Computed values

compound; space group; system; functional; remark; result; experimental value
K2BaBe2F8; R-3m; -; r2SCAN shifted to the HSE06 gap; -; "absorption threshold for vertical transitions at α = 1 μm⁻¹ 9.87 eV; calculated absorption threshold measured from the band-gap energy 0.16 eV; absorption threshold for vertical transitions at α = 10 μm⁻¹ 10.37 eV; direct contribution to the absorption coefficient at 589 nm 0.00 per μm; ideal solar cell efficiency for a 0.5 μm thick absorber with direct absorption only 0.0 %"; -
CO2; P42/mnm; external pressure of 2 GPa; PBEsol+D3; without LO-TO splitting; highest optical phonon frequency at Γ 2341 1/cm; CO2 (alpha-CO2 (cubic), Pa-3): highest zone-centre phonon 2344 cm⁻¹ (film, 65 K, infrared transmission spectroscopy)
YAu6In; Pmm2; -; r²SCAN; -; "elastic constant C44 25.6 GPa; elastic constant C55 13.4 GPa; elastic constant C66 10.8 GPa"; -
InGaAl4N6; Cm; -; GGA-PBEsol; -; static dielectric constant κ 9.7; -
SrTiSi3O9; P-6c2; -; r²SCAN; -; "maximum Pockels coefficient r_max 1.47 pm/V; maximum n³r 7.68 pm/V; maximum n³r/ε with ε along the applied field 0.75 pm/V"; -
TiV7O12; P1; -; r2SCAN+U; -; "energy above the hull (EAH) 2 meV per atom; density ρ 4.86 g/cm³"; -
LiNiNpS3; P21/m; -; r²SCAN; -; "plasma energy 1.39 eV; Fermi velocity v_F (rms) 1.98 ×10⁵ m/s; product of resistivity and mean free path 55.9 ×10⁻¹⁶ Ω m²; plasma frequency along the direction where it is lowest 0.04 eV; ħω_p (max) 2.37 eV; product of resistivity and electron mean free path along the most favourable axis 19.9 ×10⁻¹⁶ Ω m²"; -
zinc-blende Si0.5Ge0.5; -; antimony-tin pair (SbSi–SnGe), atomically ordered alloy; HSE; Sn_Ge(0) can rearrange into a lower defect; binding energy for Sb(Si)[+] + Sn(Ge)[0] ⇌ (Sb(Si)-Sn(Ge))[+] (isolated defects minus complex) 0.01 eV; -
Nb2TaVGe4Sb4; I4mm; -; GGA-PBEsol; -; E_f -0.33 eV per atom; -
GaAl2C; P63/mmc; (0001) surface, ending in Ga over Al; r²SCAN; -; work function 4.77 eV; -
MgHfPd2Bi2; I-42d; -; HSE06 with spin–orbit coupling; -; "S_a (undoped, 300 K) 43 μV/K; S_a (undoped, 600 K) 36 μV/K; S_a (undoped, 900 K) 18 μV/K; undoped c-axis Seebeck coefficient at 300 K 4 μV/K; undoped c-axis Seebeck coefficient at 600 K 28 μV/K; undoped c-axis Seebeck coefficient at 900 K 36 μV/K"; -
Rb2K2OI2; I4/mmm; -; diffusion Monte Carlo on cohesion (with LDA's fixed nodes); -; DMC cohesive energy 2.80 eV per atom; -
TaOBr3; C2/m; -; r2SCAN+rVV10; -; "average on-site IFC (Ta) 355 N/m; average on-site IFC (O) 221 N/m; average on-site IFC (Br) 93 N/m"; -
SrZrPt2; P4/mmm; -; HSE; -; "density of states N(E) averaged over approximately E_F ± 0.2 eV 0.507 states/eV per atom; mean magnitude of the group velocity on the Fermi surface 5.298 10⁵ m/s"; -
Ba2Br3Cl; P-4m2; -; r2SCAN+rVV10; -; "minimum Ba–Br interatomic distance 3.25 angstrom; minimum Ba–Cl interatomic distance 3.25 angstrom"; -
Ca2BiAlO6; P21/c; -; HSE; -; calculated VBM–CBM gap 3.23 eV; -